{"formula": "Zr3Tl2OF12 (R-3m, hexagonal axes, Z = 6, 293 K, diffraction)", "source": "measured", "cell volume V": "1542 Å³, or 14.28 Å³ per atom"}
{"formula": "ZrC (NaCl type (B1), Fm-3m, 8 atoms per cell)", "source": "measured", "cell volume V": "102.9 Å³, or 12.87 Å³ per atom"}
{"formula": "HfPd3 (TiNi3 type, P63/mmc, Z = 4)", "source": "measured", "cell volume V": "250.7 Å³, or 15.67 Å³ per atom"}
{"formula": "Ba2InSbTe5 (Pnma, 36 atoms per cell, 153 K, X-ray diffraction)", "source": "measured", "cell volume V": "1272 Å³, or 35.34 Å³ per atom"}
{"formula": "Li8CeO6 (Li8SnO6 type, R-3, hexagonal axes, Z = 3)", "source": "measured", "cell volume V": "442 Å³, or 9.82 Å³ per atom"}
{"formula": "LiMnNbO4 (P4322, 28 atoms per cell, powder, X-ray diffraction)", "source": "measured", "cell volume V": "326.4 Å³, or 11.66 Å³ per atom"}
{"formula": "YbTe (NaCl type, Fm-3m, Z = 4)", "source": "measured", "cell volume V": "254.8 Å³, or 31.86 Å³ per atom"}
{"formula": "C5H6O2N3I (P212121, Z = 4, 173 K, diffraction)", "source": "measured", "cell volume V": "834.8 Å³, or 12.28 Å³ per atom"}
{"formula": "Pt (fcc, Fm-3m, 4 atoms per cell)", "source": "measured", "cell volume V": "59.96 Å³, or 14.99 Å³ per atom"}
{"formula": "C12H7ClFN3 (P-1, Z = 2, 293 K, diffraction)", "source": "measured", "cell volume V": "535.1 Å³, or 11.15 Å³ per atom"}
{"formula": "Mg2GeO4 (spinel, Fd-3m, Z = 8, high-pressure form)", "source": "measured", "cell volume V": "562.5 Å³, or 10.05 Å³ per atom"}
{"formula": "LiTaO3 (R3c, hexagonal axes, Z = 6, single crystal, 298 K, congruent composition)", "source": "measured", "cell volume V": "317 Å³, or 10.57 Å³ per atom"}